{"formula": "cubic Fe3Ir", "sg": "Fm-3m", "xc": "r²SCAN", "net magnetic moment μ [μB per atom]": 2.4}
{"formula": "Li15PdTe8", "sg": "P42/mcm", "xc": "r²SCAN", "net magnetic moment μ [μB per atom]": 0.0}
{"formula": "CrF2", "sg": "P21/c", "xc": "OFR2", "remark": "in its own antiferromagnetic order", "net magnetic moment μ [μB per atom]": 0.0}
{"formula": "hexagonal Fe3Sn", "sg": "P6_3/mmc", "measured": "net moment 1.7 μB/atom (at 2 K, by SQUID magnetometry, on a single crystal)", "xc": "PBEsol+SOC", "net magnetic moment μ [μB per atom]": 1.6}
{"formula": "Co2HfSi", "sg": "Cmcm", "xc": "r²SCAN", "net magnetic moment μ [μB per atom]": 0.0}
{"formula": "21R hexagonal perovskite Ba7Ca2Mn5O20", "xc": "r²SCAN", "net magnetic moment μ [μB per atom]": 0.0}
{"formula": "triclinic Zr13Co2", "sg": "P-1", "xc": "r²SCAN", "net magnetic moment μ [μB per atom]": 0.0}
{"formula": "tetragonal Fe2Pt2NiAuCu2", "sg": "P-4m2", "case": "1/1 superlattice", "xc": "LDA", "net magnetic moment μ [μB per atom]": 0.9}